Simulation summary

Formula & Symmetry & Case & Theory & Remark & Result & lab value \\
\hline
MnVO$_{4}$ & No. 109 & - & r²SCAN+U & - & maximum magnetic moment on an individual atom 2.73 μ_B; J$_{s}$ 0.81 T; energy by which FM order is favored over the best competing order 21 meV per magnetic atom & - \\
NaCl-type SrS & - & - & r²SCAN & - & volume per atom 27.7 Å³ per atom & volume = 27.26 Å³/atom (diffraction) \\
ZrOSe & Pnma & - & PBE & - & calculated density 6.13 g/cm3; E$_{hull}$ (compound itself excluded from the hull) 128 meV/atom; cohesive energy of the solid 6.24 eV per atom & - \\
BaWO$_{4}$ & No. 121 & - & HSE06 & - & heat of formation -2.62 eV per atom & BaWO4 (I41/a): formation enthalpy = -1703 kJ/mol (298 K) \\
NaLu(SO4)2 & P21/m & - & r²SCAN & - & calculated density 4.34 g/cm3; E$_{hull}$ (compound itself excluded from the hull) -19 meV/atom; cohesive energy of the solid 5.02 eV per atom & - \\
hcp Zn & No. 194 & +3.6% strain applied along the [11$\bar{2}$0] axis & MACE-MPA-0 (machine-learned potential) & - & E$_{strained}$ − E$_{unstrained}$ 3.489 meV/atom; uniaxial stress (tension positive) 1.480 GPa & - \\
ZnInGaTe4 & I-4 & - & HSE06 & - & theoretical band gap 1.87 eV & - \\
CPNBr$_{2}$ & No. 62 & - & r²SCAN+D4 & - & calculated density 2.88 g/cm3; E$_{hull}$ (compound itself excluded from the hull) 429 meV/atom & - \\
K$_{2}$Se$_{3}$ & No. 36 & - & r²SCAN & - & electron band mass 0.51 mₑ & - \\
MnTcI$_{6}$ & No. 189 & - & r²SCAN+U+rVV10 & - & volume per atom 36.3 Å³ per atom & - \\
PdIrCo2Si4 & Pm & 1 + 1 superlattice & PET-OMat-S (machine-learned potential) & - & volume per atom 13.2 Å³ per atom & - \\
zincblende GaP & No. 216 & at p = 0.5 GPa & GLLB-SC & - & electron band mass 0.32 mₑ & GaP (F-43m): electron mass = 0.25 m_e (n-type, cyclotron mass, B along [100], pulsed-field cyclotron resonance) \\
HoSI & No. 59 & - & perturbation theory (PBEsol) & - & electronic contribution to the dielectric constant as entered in AMSET 5.0 & - \\
Ru$_{2}$VGe & No. 225 & - & r²SCAN & - & calculated density 10.10 g/cm3; E$_{hull}$ (compound itself excluded from the hull) -76 meV/atom; cohesive energy of the solid 5.71 eV per atom; D(E$_{F}$) 0.65 per eV per atom & - \\
body-centered cubic Na & - & +0.5% isotropic strain within the (110) plane & PBEsol & - & N(E) within ~0.2 eV of E$_{F}$ 0.459 states/eV per atom; Fermi-surface average of v$_{F}$ 10.69 10⁵ m/s; direction-averaged Drude plasma frequency 6.010 eV; ρ × λ (directional average) 14.04 10⁻¹⁶ Ω m²; E$_{strained}$ − E$_{unstrained}$ 0.023 meV/atom; mean in-plane stress σ$_{∥}$ (positive = tensile) 0.044 GPa & unstrained Na (bcc, Im-3m): plasma energy = 5.71 eV (optical) \\
ordered SnSi$_{1.5}$Ge$_{1.5}$C & No. 1 & - & AM05 & - & N(E) within ~0.4 eV of E$_{F}$ 0.109 states/eV per atom & - \\
ordered GaP$_{0.5}$As$_{0.5}$ & No. 6 & neutral Ga vacancy (site 6 of 6), supercell size: 24 atoms, reference: pure elements & r²SCAN+D3(BJ)-ATM & doubtful & energy of formation 4.29 eV & - \\
I$_{2}$O$_{5}$ & No. 43 & - & HSE06 & - & theoretical minimum direct energy gap 3.94 eV; theoretical fundamental gap including spin–orbit effects 3.56 eV & - \\
BaPdSb$_{2}$ & No. 63 & - & anisotropic Eliashberg theory in PBEsol & - & T$_{c}$ (aniso. Eliashberg) 0.0 K & - \\
BiCdO$_{2}$I & No. 11 & - & G₀W₀@r²SCAN (with r²SCAN's spin-orbit coupling added) & - & theoretical direct QP gap (G₀W₀+SOC) 3.45 eV; theoretical offset of the smallest direct gap above the band gap in G0W0 with SOC 0.16 eV & - \\
Sc2InN3 & I4/mmm & - & PBEsol & without LO-TO splitting & maximum zone-center phonon frequency (no LO-TO splitting) 572 1/cm & - \\
KNa2CuO2 & I4/mmm & - & HSE06 & - & theoretical minimum direct energy gap 3.86 eV & - \\
CsRbAu2H4 & R-3m & - & r²SCAN & - & volume per atom 26.9 Å³ per atom & - \\
Ta$_{3}$AlC & No. 221 & - & PBEsol & - & heat of formation -0.14 eV per atom & - \\
ordered Mg$_{0.5}$Zn$_{0.5}$O & No. 115 & +2% isotropic strain within the (100) plane & CHGNet 0.3.0 (machine-learned potential) & - & volume per atom 12.6 Å³ per atom & - \\
HfTaN$_{2}$ & No. 164 & - & AM05 & - & volume per atom 11.2 Å³ per atom & - \\
Al$_{2}$BN$_{3}$ & No. 119 & - & RPBE & - & theoretical band gap 3.04 eV & - \\
CoNiGe$_{2}$ & No. 123 & - & PBEsol & - & heat of formation -0.10 eV per atom & - \\
A15 Nb3Sn & Pm-3n & +1.5% biaxial strain in the (001) plane & r²SCAN & - & theoretical band gap 0.00 eV & unstrained Nb3Sn (A15, Pm-3n): band gap = 0 eV (a metal, no gap) \\
K$_{2}$SnAs$_{2}$S$_{6}$ & No. 147 & - & PBE & - & calculated density 3.04 g/cm3; E$_{hull}$ (compound itself excluded from the hull) -14 meV/atom; cohesive energy of the solid 3.27 eV per atom & K2SnAs2S6 (phase not stated): density = 3.18 g/cm³ (calculated from X-ray cell) \\
Th$_{2}$Tl & No. 140 & - & r²SCAN & - & calculated density 11.84 g/cm3; E$_{hull}$ (compound itself excluded from the hull) 3 meV/atom; cohesive energy of the solid 4.82 eV per atom; D(E$_{F}$) 0.84 per eV per atom & - \\
Rb$_{3}$CrSe$_{4}$ & No. 42 & - & r²SCAN & - & volume per atom 34.7 Å³ per atom & - \\